According to HSE06, AgCl4Li3 (No. 160) has a volume of 22.3 Å³ per atom.
According to r2SCAN, La2Mn3P4Rh (No. 115) has a volume of 18.3 Å³ per atom.
At the PBEsol level, Ga5OsU (No. 123) shows a volume of 17.7 Å³ per atom.
According to r2SCAN, Ag2F7Pb2Rb (No. 71) has a volume of 17.9 Å³ per atom.
According to r2SCAN, Cu4Ga3Mg2 (No. 64) has a volume of 14.9 Å³ per atom.
According to r2SCAN+rVV10, AcBiSe (No. 139) has a volume of 31.6 Å³ per atom.
According to r2SCAN+U, CsAgCeBr5 (C2/c) has a volume of 40.4 Å³ per atom.
At the PBEsol level, CdLa2N2 (No. 139) shows a volume of 18.9 Å³ per atom.
According to r2SCAN+rVV10, C2LaLu (No. 166) has a volume of 17.2 Å³ per atom.
At the r2SCAN0 level, BrCdF15Pd7 (No. 146) shows a volume of 13.3 Å³ per atom.
At the PBEsol level, GeHfO4 (No. 65) shows a volume of 11.0 Å³ per atom. Measurements on GeHfO4 (I41/a) find a volume of 10.34 Å³/atom (diffraction).
At the r2SCAN+U level, thortveitite-type As2Cu2O7 shows a volume of 11.7 Å³ per atom. Experiment gives As2Cu2O7 (C2/c) a volume of 12.40 Å³/atom (293 K, diffraction).
At the r2SCAN+rVV10 level, O31Se16 (No. 1) shows a volume of 14.7 Å³ per atom.
At the PBEsol level, Al5NbRh4 (No. 123) shows a volume of 13.8 Å³ per atom.
At the r2SCAN level, Ni2Zn (P2/m) shows a volume of 11.2 Å³ per atom.
According to r2SCAN, Cu2SeS (P-4m2) has a volume of 18.6 Å³ per atom.
At the r2SCAN level, CoIr3Ga4 (I4/mmm) shows a volume of 13.5 Å³ per atom.
At the r2SCAN level, Hf2MgPt4Zn (No. 166) (+1.2% [0001] uniaxial strain) shows a volume of 16.7 Å³ per atom.
According to r2SCAN, Pd2PtC2 (C2) (-3% biaxial strain in the (010) plane) has a volume of 12.3 Å³ per atom.
According to r2SCAN, CuAg2SnTe4 (I-42m) has a volume of 30.9 Å³ per atom.
According to r2SCAN, Ag2AuF6Na3 (No. 12) (-0.8% equibiaxial strain in (001)) has a volume of 14.7 Å³ per atom.
At the r2SCAN level, Au3La2Rh2 (No. 12) shows a volume of 21.2 Å³ per atom.
According to PBEsol, IrSr2Zn (No. 160) has a volume of 31.5 Å³ per atom.
According to r2SCAN, Cu2La4O (No. 139) has a volume of 25.6 Å³ per atom.
According to HSE06, Ta3Tl (No. 123) has a volume of 18.9 Å³ per atom.
At the r2SCAN level, C2PdTi4 (No. 63) shows a volume of 13.0 Å³ per atom.
According to r2SCAN, Ca3In6Pd5 (No. 59) has a volume of 21.5 Å³ per atom.
According to PET-OMat-S (machine-learned potential), YCoFeSiGe (P-4m2) (1 + 1 superlattice) has a volume of 15.4 Å³ per atom.
At the r2SCAN+U+rVV10 level, Br6MnNaRb2 (No. 225) shows a volume of 30.9 Å³ per atom.
At the CAM-B3LYP level, Al3In2P2Sb3 (No. 160) (under 1 GPa) shows a volume of 27.3 Å³ per atom.
At the r2SCAN level, Ba2In2Zn3 (No. 12) shows a volume of 29.7 Å³ per atom.
According to r2SCAN+rVV10, CoTiW2S6 (Pmmn) has a volume of 16.3 Å³ per atom.